Within r2SCAN shifted to the HSE06 gap, Au3SbS3 (R3c) is found to have a calculated absorption threshold measured from the band-gap energy of 0.34 eV, a direct optical absorption onset E_onset at 10 μm⁻¹ of 2.57 eV, a direct absorption coefficient at 589 nm of 0.00 per μm and a maximum theoretical PV efficiency for a 0.5-micrometer-thick absorber (direct absorption only) of 13.0 %.
In the lab, La3In (Pm-3m) shows a volume of 32.88 Å³/atom (diffraction). Within r2SCAN+rVV10, L12 La₃In is found to have a volume per atom of 32.0 A^3/atom.
As measured, WO3 (P21/c) has a surface electron affinity of 6.4 eV. Within r2SCAN, the orthorhombic WO₃(100) surface (P2₁2₁2₁) (terminated by W over O, from the bulk band edges) is found to have a conduction band minimum below the vacuum level of 6.43 eV.
Within HSE06, a magnesium vacancy defect (Vac(Mg)) in cubic Mg₃N₂ (remark: further charges may be stable) is found to have an E(3+/4+) - E_VBM of 0.20 eV, an E_CBM - E(3+/4+) of 2.55 eV, an E(0/3+) - E_VBM of 0.66 eV, an E_CBM - E(0/3+) of 2.09 eV, an E(-/0) - E_VBM of 1.05 eV and an E_CBM - E(-/0) of 1.71 eV.